With r2SCAN, we obtain for Ga2WTi2 (P4/mbm, tetragonal) an EFG V_zz (Ti) of 1.18 ×10²¹ V/m², an electric field gradient asymmetry η at the titanium nucleus of 0.66, a magnitude of the Ti quadrupole coupling constant of 7.04 MHz, a highest-frequency Ti NQR line of 1.44 MHz, an EFG V_zz (W) of 11.6 ×10²¹ V/m² and an electric field gradient asymmetry η at the tungsten nucleus of 0.00.

With r2SCAN, we obtain for CsRbSbF5 (Cmcm) an EFG V_zz (Cs) of -1.87 ×10²¹ V/m², an electric field gradient asymmetry η at the cesium nucleus of 0.53, a magnitude of the Cs quadrupole coupling constant of 0.155 MHz, a highest-frequency Cs NQR line of 0.032 MHz, an EFG V_zz (Rb) of 1.50 ×10²¹ V/m² and an electric field gradient asymmetry η at the rubidium nucleus of 0.31.

Calculations on AcPr2Tl3S6 (C2/m, monoclinic) with r²SCAN+rVV10 yield an EFG V_zz (Ac) of 13.8 ×10²¹ V/m² and an electric field gradient asymmetry η at the actinium nucleus of 0.16.

Calculations on Ag(NH3)Br (P21/m) with r²SCAN+rVV10 yield an EFG V_zz (Br) of 13.0 ×10²¹ V/m², an electric field gradient asymmetry η at the bromine nucleus of 0.57, a magnitude of the Br quadrupole coupling constant of 97.3 MHz and a highest-frequency Br NQR line of 51.2 MHz.

Calculations on C14H10O4S2 (C2/c) with r²SCAN+rVV10 yield an EFG V_zz (S) of -25.9 ×10²¹ V/m², an electric field gradient asymmetry η at the sulfur nucleus of 0.75, a magnitude of the S quadrupole coupling constant of 43.5 MHz and a highest-frequency S NQR line of 23.7 MHz.

Calculations on CrMgRbCl6 (P312, trigonal) with r²SCAN+U+rVV10 yield an EFG V_zz (Rb) of -4.04 ×10²¹ V/m², an electric field gradient asymmetry η at the rubidium nucleus of 0.00, a magnitude of the Rb quadrupole coupling constant of 13.1 MHz, a highest-frequency Rb NQR line of 6.53 MHz, an EFG V_zz (Mg) of 0.20 ×10²¹ V/m² and an electric field gradient asymmetry η at the magnesium nucleus of 0.00.

Calculations on BiAlNi2Zr2 (I-42d, tetragonal) with r2SCAN yield an EFG V_zz (Zr) of -3.95 ×10²¹ V/m², an electric field gradient asymmetry η at the zirconium nucleus of 0.96, a magnitude of the Zr quadrupole coupling constant of 16.8 MHz, a highest-frequency Zr NQR line of 4.47 MHz, an EFG V_zz (Ni) of -4.87 ×10²¹ V/m² and an electric field gradient asymmetry η at the nickel nucleus of 0.92.

With r2SCAN, we obtain for NaSF5 (Pnma, orthorhombic) an EFG V_zz (Na) of 0.63 ×10²¹ V/m², an electric field gradient asymmetry η at the sodium nucleus of 0.83, a magnitude of the Na quadrupole coupling constant of 1.60 MHz, a highest-frequency Na NQR line of 0.886 MHz, an EFG V_zz (S) of -14.2 ×10²¹ V/m² and an electric field gradient asymmetry η at the sulfur nucleus of 0.02.

Calculations on Ca2InSbO6 (C2/m) with r2SCAN yield an EFG V_zz (Ca) of -2.89 ×10²¹ V/m², an electric field gradient asymmetry η at the calcium nucleus of 0.52, a magnitude of the Ca quadrupole coupling constant of 2.85 MHz, a highest-frequency Ca NQR line of 0.594 MHz, an EFG V_zz (In) of -2.71 ×10²¹ V/m² and an electric field gradient asymmetry η at the indium nucleus of 0.98.

Calculations on C12H25NO5 (P1) with r²SCAN+rVV10 yield an EFG V_zz (N) of 1.79 ×10²¹ V/m², an electric field gradient asymmetry η at the nitrogen nucleus of 0.21, a magnitude of the N quadrupole coupling constant of 0.883 MHz and a highest-frequency N NQR line of 0.709 MHz.

Calculations on AcPbO2Br (I4mm, tetragonal) with r²SCAN+rVV10 yield an EFG V_zz (Pb) of -10.8 ×10²¹ V/m², an electric field gradient asymmetry η at the lead nucleus of 0.00, an EFG V_zz (Ac) of 26.2 ×10²¹ V/m², an electric field gradient asymmetry η at the actinium nucleus of 0.00, an EFG V_zz (O) of 4.34 ×10²¹ V/m² and an electric field gradient asymmetry η at the oxygen nucleus of 0.83.

With r2SCAN, we obtain for ZrRhCu (Imm2) an EFG V_zz (Cu) of -2.16 ×10²¹ V/m², an electric field gradient asymmetry η at the copper nucleus of 0.13, a magnitude of the Cu quadrupole coupling constant of 11.5 MHz and a highest-frequency Cu NQR line of 5.75 MHz.

Calculations on UAlLaO6 (P-31c, trigonal) with r2SCAN yield an EFG V_zz (La) of -7.68 ×10²¹ V/m², an electric field gradient asymmetry η at the lanthanum nucleus of 0.00, a magnitude of the La quadrupole coupling constant of 38.3 MHz, a highest-frequency La NQR line of 8.20 MHz, an EFG V_zz (Al) of -0.104 ×10²¹ V/m² and an electric field gradient asymmetry η at the aluminum nucleus of 0.00.

Calculations on CuK2CsO2 (I4/mmm, tetragonal) with r2SCAN yield an EFG V_zz (Cs) of -13.0 ×10²¹ V/m², an electric field gradient asymmetry η at the cesium nucleus of 0.00, a magnitude of the Cs quadrupole coupling constant of 1.08 MHz, a highest-frequency Cs NQR line of 0.232 MHz, an EFG V_zz (K) of 5.89 ×10²¹ V/m² and an electric field gradient asymmetry η at the potassium nucleus of 0.00.

With r2SCAN, we obtain for SnGa5Mg6 (Cmmm, orthorhombic) an EFG V_zz (Sn) of -8.12 ×10²¹ V/m² and an electric field gradient asymmetry η at the tin nucleus of 0.28.

Calculations on PdPt6B3 (P1) with r2SCAN yield an EFG V_zz (Pd) of 8.15 ×10²¹ V/m², an electric field gradient asymmetry η at the palladium nucleus of 0.24, a magnitude of the Pd quadrupole coupling constant of 130 MHz and a highest-frequency Pd NQR line of 38.6 MHz.

With r²SCAN+rVV10, we obtain for ZnCeKSe3 (Cmcm, orthorhombic) an EFG V_zz (K) of -0.40 ×10²¹ V/m², an electric field gradient asymmetry η at the potassium nucleus of 0.12, a magnitude of the K quadrupole coupling constant of 0.579 MHz, a highest-frequency K NQR line of 0.290 MHz, an EFG V_zz (Zn) of -4.21 ×10²¹ V/m² and an electric field gradient asymmetry η at the zinc nucleus of 0.23.

Calculations on NaGdCu6O8 (Pm-3) with r²SCAN+U yield an EFG V_zz (O) of -9.74 ×10²¹ V/m², an electric field gradient asymmetry η at the oxygen nucleus of 0.15, a magnitude of the O quadrupole coupling constant of 6.03 MHz and a highest-frequency O NQR line of 1.80 MHz.

Calculations on MgTlKBr6 (P-31c, trigonal) with r²SCAN+rVV10 yield an EFG V_zz (K) of -0.54 ×10²¹ V/m², an electric field gradient asymmetry η at the potassium nucleus of 0.00, a magnitude of the K quadrupole coupling constant of 0.783 MHz, a highest-frequency K NQR line of 0.392 MHz, an EFG V_zz (Tl) of 0.26 ×10²¹ V/m² and an electric field gradient asymmetry η at the thallium nucleus of 0.00.

With r2SCAN, we obtain for Sn3Zn4AgSr2 (P-4m2, tetragonal) an EFG V_zz (Sr) of -2.24 ×10²¹ V/m², an electric field gradient asymmetry η at the strontium nucleus of 0.88, a magnitude of the Sr quadrupole coupling constant of 16.5 MHz, a highest-frequency Sr NQR line of 2.57 MHz, an EFG V_zz (Ag) of -2.37 ×10²¹ V/m² and an electric field gradient asymmetry η at the silver nucleus of 0.00.

With r2SCAN, we obtain for CaPt4Ga2Al (R-3m) an EFG V_zz (Ca) of -0.54 ×10²¹ V/m², an electric field gradient asymmetry η at the calcium nucleus of 0.00, a magnitude of the Ca quadrupole coupling constant of 0.532 MHz, a highest-frequency Ca NQR line of 0.114 MHz, an EFG V_zz (Ga) of 11.1 ×10²¹ V/m² and an electric field gradient asymmetry η at the gallium nucleus of 0.00.

With r²SCAN+U, we obtain for MnCuO2 (C2/m, monoclinic) an EFG V_zz (Cu) of -8.41 ×10²¹ V/m², an electric field gradient asymmetry η at the copper nucleus of 0.21, a magnitude of the Cu quadrupole coupling constant of 44.7 MHz, a highest-frequency Cu NQR line of 22.5 MHz, an EFG V_zz (Mn) of 2.45 ×10²¹ V/m² and an electric field gradient asymmetry η at the manganese nucleus of 0.28. Experimentally, it has a field gradient asymmetry of 0.2 (for Cu, at 80 K, by nuclear magnetic and quadrupole resonance, on a powder) and an NQR frequency of 27.2 MHz (for Cu, for ⁶³Cu, at 80 K, by nuclear quadrupole resonance, on a powder).

With r²SCAN+U, we obtain for OsCuF6 (P-1, triclinic) an EFG V_zz (Cu) of -19.2 ×10²¹ V/m², an electric field gradient asymmetry η at the copper nucleus of 0.46, a magnitude of the Cu quadrupole coupling constant of 102 MHz and a highest-frequency Cu NQR line of 52.8 MHz.

With r²SCAN+rVV10, we obtain for InScZnSe3 (Cmcm, orthorhombic) an EFG V_zz (Zn) of -2.66 ×10²¹ V/m², an electric field gradient asymmetry η at the zinc nucleus of 0.37, a magnitude of the Zn quadrupole coupling constant of 7.85 MHz, a highest-frequency Zn NQR line of 2.30 MHz, an EFG V_zz (Sc) of 1.89 ×10²¹ V/m² and an electric field gradient asymmetry η at the scandium nucleus of 0.13.